DFT results

r2SCAN predicts that Cu2B2SeS3(210) surface (C2) has a surface energy of 0.44 J m⁻².

r2SCAN gives HfTiIrPd (F-43m) a plasma energy ħω_p of 4.60 eV, a root-mean-square Fermi velocity of 3.86 ×10⁵ m/s and an electrical resistivity times electron MFP of 9.30 ×10⁻¹⁶ Ω m².

PBEsol gives silicon-I (remark: without LO-TO splitting) a highest-frequency Γ mode without LO–TO splitting of 509 cm^-1. As measured, Si (Fd-3m) has a highest zone-centre phonon of 520.4 cm⁻¹ (diamond cubic, Raman spectroscopy).

r2SCAN gives Y3Sc (Imm2) an average atomic basin volume of yttrium from Bader analysis of 30.1 Å³ and an average atomic basin volume of scandium from Bader analysis of 32.0 Å³.

r2SCAN predicts that L21 YAu2In has an electron–phonon coupling constant λ of 0.72, a partial λ of the lowest three phonon branches relative to λ_tot of 63 %, a superconducting transition temperature of 1.7 K, an anisotropic Tc of 1.8 K, a McMillan Tc of 2.0 K and an Allen-Dynes superconducting critical temperature of 2.0 K.

r2SCAN predicts that the (10-14) surface of KNaBi2Ti4O12 (R3) (remark: perhaps lowered by a distortion) has a surface energy of 0.78 J m⁻².

r2SCAN predicts that Ba5SrGa4 (C2/m) has an average atomic basin volume of barium from Bader analysis of 46.7 Å³, an average atomic basin volume of strontium from Bader analysis of 25.8 Å³ and an average atomic basin volume of gallium from Bader analysis of 41.0 Å³.

r²SCAN+D3(BJ) predicts that CBrN (Pmmn) (+1.6% biaxial strain in the (010) plane) has a calculated electronic band gap of 5.35 eV.

r2SCAN gives the lead/gallium nitride (000-1) interface a γ_int of 1.38 J m⁻².

SevenNet-0 (machine-learned potential) gives Au8MnCu3 (C2/m) an enthalpy of formation of -0.05 eV atom⁻¹.

HSE06 predicts that a F–Mg defect pair (F_i–Mg_Si) in low quartz (silica) (remark: Mg_Si–F_i(0) can rearrange into a lower defect; Mg_Si–F_i can rearrange into a lower defect; the host may rearrange around Mg_Si(0); F_i can rearrange into a lower defect) has an Eb ((Mg_Si–F_i)× from Mg_Si× + F_i×, positive means attraction) of 1.47 eV.

r2SCAN gives SrCoN (Cmcm) a max. atomic moment of 1.51 Bohr magnetons, a net magnetization of 0.00 T, an unsigned degree of spin polarisation at EF of 0.00 % and an energy of the lowest non-ferromagnetic order relative to the ferromagnetic state of -5 meV per magnetic atom.

HSE06 predicts that BaSnV2O8 (P-3) has an optical permittivity ε_opt of 3.38, an index of refraction of 1.84, a Δn of 0.028, a sub-bandgap reflectance of 0.087 and an electronic part of the polarisability (αel) of 19.7 Å³ per formula unit.

r2SCAN predicts that Y3Co6Al2 (Im-3m) has an enthalpy of formation of -0.25 eV atom⁻¹.

r2SCAN gives ScCoIrSi2 (I-4m2) a real dielectric function ε1(633 nm) of -3.7 and an ε″(633 nm) of 18.

r2SCAN predicts that La2BiH3 (C2/m) has a mean energy of the filled bismuth 6p states measured from the valence band edge of -1.43 eV, a 1s orbital population per H atom (occupied states) of 1.1 and a mean energy of the filled hydrogen 1s states measured from the valence band edge of -3.81 eV.